Computed values

- ScGaO (Pc): r²SCAN formation enthalpy -2.3 eV atom⁻¹
- Ca2Ag6Sn (C2/m): r²SCAN main component Vzz of the EFG tensor at Ca 0.44 ×10²¹ V/m², (Vxx − Vyy)/Vzz at the Ca site 0.35, absolute value of eQV_zz/h at the calcium nucleus 0.435 MHz, highest Ca NQR frequency 0.092 MHz, main component Vzz of the EFG tensor at Sn 6.43 ×10²¹ V/m², (Vxx − Vyy)/Vzz at the Sn site 0.67
- Sr2ZnP2 (Cmc21), hole carriers: HSE06 with spin–orbit coupling maximum PF/τ at 300 K with a Seebeck coefficient of at least 100 μV/K in magnitude 3.8 ×10¹⁰ W/(m K² s)
- Rb4H4TeSSe2 (Cm), on the lattice of Cs4H4TeSSe2: PBEsol lowest zone-center optical phonon frequency (negative if imaginary) 21.58 cm⁻¹, mean clamped-ion dielectric constant 3.014, directionally averaged long-wavelength refractive index 1.736
- Mg2TaPd3Sb3 (Cc): r²SCAN energy above the convex hull 0.0 meV/atom, cohesive energy 4.04 eV atom⁻¹, density 8.21 g/cm3, ΔEf with SOC -0.560 eV atom⁻¹
- Ba2RhTiO6 (Fm-3m): r²SCAN main component Vzz of the EFG tensor at Ba 0.00 ×10²¹ V/m², main component Vzz of the EFG tensor at Rh 0.00 ×10²¹ V/m², main component Vzz of the EFG tensor at Ti 0.00 ×10²¹ V/m², main component Vzz of the EFG tensor at O 9.35 ×10²¹ V/m², (Vxx − Vyy)/Vzz at the O site 0.00, absolute value of eQV_zz/h at the oxygen nucleus 5.79 MHz
- C14H26NiO6 (P-1): r2SCAN+rVV10 a 5.201 Å, lattice parameter b 8.635 Å, cell parameter along the c axis 9.036 Å, density 1.529 g/cm3, average nearest-neighbor distance ⟨dNN⟩ 1.131 Å; vs experiment: a = 8.923, b = 5.283, c = 9.522 Å (single crystal, single-crystal X-ray diffraction, on the paper's own axes)
- Rh7Bi (Fm-3m): r²SCAN G-modulus 113 GPa, Young modulus 293 GPa, Poisson's ratio σ 0.29, density 13 g/cm3, bulk modulus (K) 237 GPa, universal elastic anisotropy index 0.41
- Ba(NH3)(BH4)2 (Pnma): r²SCAN static relative permittivity 6
- Li7TlCo8C32O32 (R3m), (0001) surface, no spin: r²SCAN surface energy γ 0.1 J m-2
- D019 Mg3Sn: r²SCAN vibrational free energy at 50 K 28 meV/atom, vibrational free energy at 100 K 24 meV/atom, vibrational free energy at 200 K 4 meV/atom, vibrational free energy at 298 K -28 meV/atom, vibrational free energy at 600 K -167 meV/atom, vibrational free energy at 1000 K -412 meV/atom
- BaAuCdGe2 (I-4m2): PET-OMat-S (machine-learned potential) stiffness matrix element C44 28.84 GPa, Poisson's ratio (Hill) 0.288, aggregate compressional wave velocity VP 3.338 km/s, vt (polycrystal) 1.821 km/s, elastic Debye temperature θD 208.3 K
- iridium tribromide (C2/m): r2SCAN+rVV10 nearest-neighbour bond length d(Ir–Br) 2.49 Å
- FeCoAl2 (Pmma): r²SCAN G-modulus 97.3 GPa, Young modulus 236 GPa, Poisson's ratio σ 0.21, density 5.94 g/cm3, bulk modulus (K) 138 GPa, universal elastic anisotropy index 1.2
- Cu4Au4In (I4/m): r²SCAN free-carrier plasma frequency 6.69 eV, square root of the mean-square Fermi velocity 10.8 ×10⁵ m/s, ρ0 × λ 12.5 ×10⁻¹⁶ Ω m², smallest principal plasma frequency 5.84 eV, maximum Drude plasma frequency 8.13 eV, electrical resistivity times electron mean free path (ρ·λ) for transport along the best axis 8.63 ×10⁻¹⁶ Ω m²
- cubic MgS(100) covered by tetragonal TiH2(101): r2SCAN+rVV10 (remark: this method failed a lab check: work of separation) interfacial work of separation 0.515 J m-2
- Mg6NiO8 (Fm-3m), (100) surface, ending in Mg2NiO4 over O, from the bulk band edges: r2SCAN+U surface electron affinity (EA) 4.3 eV
- francium peroxide (Immm): HSE06 calculated band gap Eg 2.5 eV
- Zr4BBr6 (Pbam): r2SCAN+rVV10 mean Bader charge on zirconium atoms 1.62 e, mean Bader charge on boron atoms -2.29 e, mean Bader charge on bromine atoms -0.70 e
- Sr2AgIn3 (Cm): MACE-MPA-0 (machine-learned potential) G_Hill 18.28 GPa, Young's modulus (Voigt–Reuss–Hill average) 46.12 GPa, Poisson's ratio (Hill) 0.262, aggregate compressional wave velocity VP 3.094 km/s, vt (polycrystal) 1.758 km/s, elastic Debye temperature θD 188.6 K
- Sc2S2ICl (Pmm2): r2SCAN+rVV10 mean Bader charge on scandium atoms 1.89 e, mean Bader charge on sulfur atoms -1.25 e, mean Bader charge on iodine atoms -0.57 e, mean Bader charge on chlorine atoms -0.71 e
- glassy Hf0.58Zr0.42O2: r2SCAN+rVV10 (remark: a learned potential made the glass) density 7.750 g/cm3, Young modulus 143.754 GPa, average number of nearest neighbors per cation 6.505, average bond length 2.119 Å, formation energy relative to the pure elements -3.696 eV atom⁻¹
- Cu3Fe4CmO12 (Im-3): HSE06 largest site-projected moment magnitude in the curium atomic spheres 6.65 Bohr magnetons, magnitude of the largest Fe magnetic moment within atomic spheres 3.98 Bohr magnetons
- glassy Bi0.5Ti0.5O1.75: r2SCAN+rVV10 (remark: a learned potential made the glass) constant-volume specific heat (harmonic approximation, 500 K) 0.396 J/g·K, constant-volume specific heat (harmonic approximation, 600 K) 0.408 J/g·K
- tetragonal BaHI(001) covered by tetragonal BaHCl(001): r2SCAN+rVV10 interfacial work of separation 0.16 J m-2, shortest interatomic distance across the interface 3.60 Å, interfacial dipole -0.05 eV
- amorphous ZrO2 with a Mo3La metal gate: r2SCAN with HSE06 band edges (remark: a learned potential made the glass; doubtful) hole injection barrier 4.30 eV
- ZrVCr4 (F-43m): LDA N(E) within ~0.4 eV of EF 0.910 states/eV per atom, G_Hill 62.57 GPa, Young's modulus (Voigt–Reuss–Hill average) 172.3 GPa, highest Γ-point phonon frequency of the simulation cell 422.0 cm⁻¹, enthalpy of mixing ΔH_mix from the Fd-3m end members ZrCr2 and VCr2 26.07 meV/atom, Poisson's ratio (Hill) 0.377
- Ac2NpN2Te2 (C2/m): r2SCAN+rVV10 hole effective mass along [010] 0.26 mₑ, hole band mass in a direction inclined at 11° to [100] 34 mₑ
- inverse spinel dizinc stannate (P4122), temperature: 600, carriers: holes, doping: 19: AMSET, without screening, in r2SCAN with spin-orbit coupling p-type carrier mobility at 600 K computed with AMSET 1 cm2/V·s, Seebeck coefficient calculated with AMSET at 600 K and a hole concentration of 10¹⁹ cm⁻³ 621 μV/K, peak thermoelectric power factor (PF) for holes calculated with AMSET at 600 K 5.4 μW/(cm K²)
- Ca3Zn2Si4 (C2/m): r²SCAN N(E) within ~0.2 eV of EF 0.263 states/eV per atom
- Zr2Ir2BiAs (Pm): r2SCAN with spin–orbit coupling spin-splitting energy ΔE (VB) 0.00 meV, α (VB spin splitting) 0.14 eV Å, spin splitting of the conduction band 0.00 meV, conduction band spin splitting parameter αc 0.26 eV Å
- murdochite-type Ni6MnO8 (Fm-3m): r²SCAN formation enthalpy -1.4 eV atom⁻¹